DFT results

According to r2SCAN+U ΔSCF, scaled to measurement, Br6Ca2Sn (space group R-3m, no. 166) has an estimated position of the lowest-energy 4f–5d absorption of trivalent cerium of 3.17 eV.
At the PBEsol ΔSCF, scaled to measurement level, Li4Sr2CaSi2N6 (space group Cm) (site: Sr) shows an estimated position of the lowest-energy 4f–5d absorption of trivalent cerium of 2.25 eV.